DFT results

r2SCAN meta-GGA gives rhombohedral YScN2 (space group R-3m, no. 166) a field gradient Vzz (N) of -0.069 ×10²¹ V/m², a field gradient's asymmetry (N) of 0.00, a quadrupole coupling size (N) of 0.034 MHz and a highest NQR line (N) of 0.026 MHz. r2SCAN meta-GGA predicts that Ba2CrH6 (space group Fm-3m) has a states at the Fermi level per eV per atom of its element (Ba 5d) of 0.48, a states at the Fermi level per eV per atom of its element (Cr 3d) of 1.40 and a states at the Fermi level per eV per atom of its element (H 1s) of 0.021. r2SCAN+U predicts that Fe2O(PO4) (space group C2/c) (at 300 K) has a lattice thermal conductivity of 4.2 W/(m K), an isotopically pure lattice thermal conductivity of 4.2 W/(m K), a lattice thermal conductivity in 100 nm grains of 3.6 W/(m K), a lattice thermal diffusivity of 1.6 mm²/s, an isochoric heat capacity of 2.59 MJ/(m³ K) and a heat capacity weighted anharmonic linewidth percent of frequency of 3.0. r2SCAN+rVV10 predicts that tetragonal K2GeTe5 (space group I4/mcm, no. 140) has a field gradient Vzz (Ge) of -1.89 ×10²¹ V/m², a field gradient's asymmetry (Ge) of 0.00, a quadrupole coupling size (Ge) of 8.98 MHz and a highest NQR line (Ge) of 1.50 MHz. mBEEF predicts that orthorhombic Be4MgSe4Te (space group Imm2, no. 44) has an energy of formation of -0.84 eV/atom. HSE06 hybrid DFT predicts that a P–F defect pair (P_Si–F_i) in alpha-quartz SiO2 (space group P3221, no. 154) (remark: F_i can rearrange into a lower defect) has a binding energy (positive if they attract) (P_Si(+1) + F_i(0) → P_Si–F_i(+1)) of 0.03 eV. r2SCAN meta-GGA predicts that Ni6IrIn (space group Fm-3m) has a shear modulus of 96 GPa and a Young's modulus of 249 GPa. HSE06 hybrid DFT predicts that tetragonal PdSn5As4 (space group I4/mmm, no. 139) has a calculated band gap with spin-orbit coupling of 0.00 eV. r2SCAN meta-GGA predicts that cubic Co4AuSe8 (space group F-43m, no. 216) has a plasma frequency of 2.55 eV, a rms Fermi velocity of 2.71 ×10⁵ m/s and a resistivity times mean free path of 23.5 ×10⁻¹⁶ Ω m². r2SCAN+U+rVV10 gives C2H6CoO6 (space group P21/c) an elastic constant (C44) of 18.4 GPa, an elastic constant (C55) of 13.5 GPa, an elastic constant (C66) of 17.7 GPa, an elastic constant (C15) of -6.7 GPa, an elastic constant (C25) of -3.6 GPa and an elastic constant (C35) of 0.8 GPa. r2SCAN meta-GGA predicts that Hf4ZrN6 (space group Cmcm) has a field gradient Vzz (Zr) of 17.1 ×10²¹ V/m², a field gradient's asymmetry (Zr) of 0.78, a quadrupole coupling size (Zr) of 72.7 MHz and a highest NQR line (Zr) of 19.9 MHz. HSE12s gives a Ge-on-In substitution (GeIn) in hexagonal Mg3In (space group P63/mmc, no. 194) (1 of 12 replaced) a density of states within about 0.4 eV of the Fermi level of 0.392 states/eV per atom. r2SCAN with HSE06 band edges predicts that a Se interstitial (Se_i) in rhombohedral CdZn4Se5 (space group R3m, no. 160) (growth conditions most conducive to defect formation) has a formation energy with Fermi level at valence band top (charge +2) of 1.85 eV, a formation energy with Fermi level at valence band top (charge +1) of 1.75 eV, a formation energy with Fermi level at valence band top (charge 0) of 2.12 eV, a formation energy with Fermi level at valence band top (charge -1) of 4.21 eV and a formation energy with Fermi level at valence band top (charge -2) of 6.33 eV. r2SCAN meta-GGA predicts that GaAl7O12 (space group R-3) has a highest mode slope of 3.6 cm-1/GPa, a highest mode Gruneisen parameter of 1.15, a least Gruneisen parameter of modes from 50 cm-1 of 0.65 and a bulk modulus of 254 GPa. r2SCAN with HSE06 band edges predicts that the Si (001)–MoSi2 interface, with interfacial Pd (remark: this method failed its lab check) has an electron barrier of 0.58 eV and a hole barrier of 0.54 eV. r2SCAN+U gives perovskite DyNiO3 (space group Pnma, no. 62) a mean Bader basin volume (Dy) of 12.6 Å³, a mean Bader basin volume (Ni) of 7.3 Å³ and a mean Bader basin volume (O) of 11.0 Å³. r2SCAN+rVV10 with HSE06 band edges predicts that a Mg-on-Cu substitution (MgCu) in kesterite-type Cu2ZnGeTe4 (2c site (0, 0.5, 0.25), most favorable growth conditions for this defect) (remark: further charges may be stable) has a formation energy with Fermi level in mid gap of 0.59 eV. r2SCAN shifted to the HSE06 gap predicts that Li2RuH6 (space group Immm) has a calculated onset above band gap of 0.77 eV, an onset of direct absorption at 10 per μm of 3.01 eV, a direct absorption at 589 nm of 0.00 per μm and an efficiency of an ideal solar cell 0.5 μm thick by direct absorption of 4.0 %. r2SCAN meta-GGA predicts that tetragonal MgTi2In3 (space group P4/mmm, no. 123) has a volume of 20.0 Å³/atom. HSE06 with spin–orbit coupling predicts that electrons in Sr6Si2NF (space group Fm-3m) has a Seebeck coefficient at 300 K (doping 1e+18 per cm³) of -326 μV/K, a Seebeck coefficient at 300 K (doping 1e+19 per cm³) of -151 μV/K and a Seebeck coefficient at 300 K (doping 1e+20 per cm³) of -53 μV/K. r2SCAN+U+rVV10 predicts that monoclinic WH2Br6 (space group C2/c, no. 15) has a distance to the next valence band of its spin of 0.13 eV. r2SCAN meta-GGA predicts that tetragonal RuCuGa2 (space group P4/mmm, no. 123) has an interband ε2 (3 eV) of 17 and an interband ε2 (5 eV) of 11. r2SCAN meta-GGA predicts that tetragonal MnCo2Ga3 (space group P4/mmm, no. 123) has a rms displacement along one axis at 0 K (Mn) of 0.044 Å, a rms displacement along one axis at 0 K (Co) of 0.041 Å and a rms displacement along one axis at 0 K (Ga) of 0.039 Å. r2SCAN meta-GGA predicts that trigonal KPdAlF6 (space group P312, no. 149) has a Curie Weiss temperature of -2.8 K. r2SCAN meta-GGA predicts that tetragonal Zn3BeS4 (space group I-42m, no. 121) (remark: signs depend on the cell's orientation) has a Pockels coefficient (r41) of 1.28 pm/V and a Pockels coefficient (r63) of 1.28 pm/V. r2SCAN+rVV10 predicts that LiMn2ZrSe6 (space group P-3m1) has a volume of 21.4 Å³/atom. r2SCAN+rVV10 gives rhombohedral BaCaPCl (space group R3m, no. 160) an energy above hull of 44 meV/atom, a cohesive energy of 4.27 eV/atom and a density of 3.40 g/cm³. evGW@r2SCAN gives rhombohedral H4GeNCl3 (space group R3, no. 146) a calculated smallest direct gap of 5.645 eV. r2SCAN meta-GGA predicts that orthorhombic Sr3Ir4Si4 (space group Immm, no. 71) has an absorption of a small sphere in water (400 to 700 nm) of 20 μm²/μm³ and an absorption of a small sphere in water (700 to 1350 nm) of 4.8 μm²/μm³. DFT (PBEsol) predicts that HgIn2S4 (space group Fd-3m) has a volume of 23.0 Å³/atom. In the lab, HgIn2S4 (Fd-3m) shows a volume of 22.57 Å³/atom (diffraction). r2SCAN+rVV10 predicts that MnNb2S4 (space group P-3m1) has a density of 5.07 g/cm³, an energy above competing phases of 111 meV/atom, a cohesive energy of 5.40 eV/atom and a states at Fermi level of 0.12 per eV per atom. Experimentally, Mn0.5NbS2 (alloy, hexagonal) has a density of 4.71 g/cm³. HSE06 hybrid DFT predicts that a La-on-Hg substitution (LaHg) in monoclinic HgCd2Se3 (space group Cc, no. 9) has a transition level above valence band (+1/0) of 0.94 eV and a transition level below conduction band (+1/0) of 0.00 eV.